GGA-PBEsol run on barium fluorotitanate [R-3m, no. 166], +2.4% [11-20] uniaxial strain, lateral dimensions fixed finished: frequency of the lowest Γ-point optical mode (negative values denote imaginary frequencies) = 29.22 1/cm, ⟨ε_∞⟩ = 2.655, long-wavelength index of refraction (isotropic average) = 1.629
r²SCAN run on YCo2BGe [I4mm] finished: average volume per atom = 13.5 Å³ per atom
SCAN+rVV10 run on Ba₂SrPbS₄ [P2/m, no. 10] (remark: doubtful) finished: reciprocal of the direction-averaged inverse hole effective mass = 0.603 m_e
GGA-PBEsol run on chalcopyrite magnesium germanium diphosphide, +2.4% [001] uniaxial strain, lateral dimensions fixed finished: total energy per atom referenced to zero strain = 3.067 meV per atom, axial stress under uniaxial loading (tensile positive) = 1.860 GPa
r²SCAN run on HfCo6Ge6 [P6/mmm], (10-11) surface, ending in 2 Ge over 3 Co finished: mean of the two principal surface stresses (tension positive) = 3.1 N/m
rev-vdW-DF2 run on In₄S₂Se₃Te [Pm, no. 6], at p = 3 GPa finished: average volume per atom = 24.6 Å³ per atom
GGA-PBEsol run on CeZnIn [P6₃/mmc, no. 194], +2.25% (11-20) biaxial strain (remark: doubtful) finished: density of states N(E) averaged over approximately E_F ± 0.2 eV = 2.415 states/eV per atom
r²SCAN run on Cs₂RbLaF₆ [P2₁/c, no. 14] finished: Cs 5p PDOS per atom integrated over occupied states = 5.9, barycentre of the filled part of the Cs 5p band referenced to the valence band edge E_v = -4.69 eV, Rb 4p PDOS per atom integrated over occupied states = 6.0, barycentre of the filled part of the Rb 4p band referenced to the valence band edge E_v = -6.66 eV, La 5d PDOS per atom integrated over occupied states = 1.0, barycentre of the filled part of the La 5d band referenced to the valence band edge E_v = -1.15 eV
r²SCAN run on Cu2CdGeSeS3 [Cm], at 300 K finished: upper cut-off frequency enclosing 50% of the integrated spectral thermal conductivity κ(ω) = 32 1/cm, upper cut-off frequency enclosing 90% of the integrated spectral thermal conductivity κ(ω) = 59 1/cm
r2SCAN+rVV10 run on Ba₃TeSe₂ [P-3m1, no. 164], evaluated at temperature T = 300 K finished: median MFP of heat-carrying phonons = 30 nm, κ-weighted median phonon speed = 1.7 km/s, median lifetime of heat-carrying phonons = 16 ps
r²SCAN run on Mo₃RhN [Pm-3m, no. 221] finished: theoretical bandgap energy = 0.00 eV
r2SCAN+rVV10 run on Sb₂CrS₆ [C2/m, no. 12], nanosheet, 2L finished: cleavage energy E_cl = 0.31 J m⁻²
r2SCAN+rVV10 run on SnB₂O₃F₂ [P31m, no. 157], evaluated at temperature T = 600 K finished: upper cut-off frequency enclosing 50% of the integrated spectral thermal conductivity κ(ω) = 73 1/cm, upper cut-off frequency enclosing 90% of the integrated spectral thermal conductivity κ(ω) = 654 1/cm
r²SCAN run on Si2(CN2)N2 [Aea2] finished: electron band mass = 1.10 m_e
HSE run on cubic perovskite potassium niobium oxide finished: theoretical lowest direct band-gap energy E_dir = 3.581 eV
HSE run on chalcopyrite ZnGeP2 [I-42d] finished: theoretical smallest direct gap = 2.06 eV, theoretical fundamental gap including spin–orbit effects = 1.92 eV, volumetric mass density = 4.13 g/cc, energy above the lowest-energy combination of other phases = -36 meV per atom [measured: smallest direct gap 2.34 eV (300 K, reflectance spectra), band gap 2.0 eV (single crystal, absorption edge and electroreflectance), density 4.17 g/cm³ (chalcopyrite)]
r²SCAN run on NaBa₂AgO₄ [P4/mmm, no. 123] finished: c_v at 298 K = 0.369 J/g·K
r2SCAN+rVV10 run on LiTl₂CuSe₄ [I-4, no. 82] finished: u_rms of Li along c at 298 K = 0.154 Å, rms displacement of Li perpendicular to c at 298 K = 0.157 Å, u_rms of Tl along c at 298 K = 0.136 Å, rms displacement of Tl perpendicular to c at 298 K = 0.138 Å, u_rms of Cu along c at 298 K = 0.145 Å, rms displacement of Cu perpendicular to c at 298 K = 0.146 Å
r²SCAN run on Nd₄OsIn [F-43m, no. 216] finished: compression modulus = 61 GPa
r2SCAN+rVV10 run on α-W(110) deposited on pyrochlore La₂Zr₂O₇(110) finished: minimum atom–atom distance between film and substrate = 1.89 Å, interfacial dipole energy = 2.04 eV
HSE run on Mg₃PtO₂(BO₃)₂ [C2/m, no. 12] finished: ε_∞ = 3.63, refractive index = 1.91, refractive index anisotropy (Δn) = 0.235, reflectivity below the band gap = 0.097, electronic contribution to the polarizability = 15.3 Å³ per formula unit
HSE06 with spin–orbit coupling run on Ba₂Ge [Pnma, no. 62], positive charge carriers (holes) finished: highest power factor normalised by the relaxation time at 300 K with a Seebeck coefficient of magnitude no less than 100 microvolts per K = 3.8 ×10¹⁰ W/(m K² s)
r2SCAN+rVV10 run on ScTa₂S₆ [C2/m, no. 12] finished: rigidity modulus = 28.6 GPa, E = 69.6 GPa, Poisson coefficient = 0.22, volumetric mass density = 5.35 g/cc, bulk modulus = 32.3 GPa, A^U = 4.7
r2SCAN+rVV10 with HSE06 band edges run on ordered Cd₀.₅Zn₀.₅Te [I-42d, no. 122], N-for-Te substitution, at the chemical potential limit most favorable to the defect finished: energy of defect formation with the Fermi level at the gap centre = 2.21 eV